{"formula": "V2O3F4", "sg": "Cc, no. 9", "xc": "r2SCAN+U", "volume per atom [A^3/atom]": 15.1}
{"formula": "cadmium titanate (CdTiO3)", "sg": "R3c, no. 161", "xc": "MACE-MPA-0 (machine-learned potential)", "volume per atom [A^3/atom]": 11.8, "observed": "CdTiO3 (Pna21): volume 11.03 Å³/atom (diffraction)"}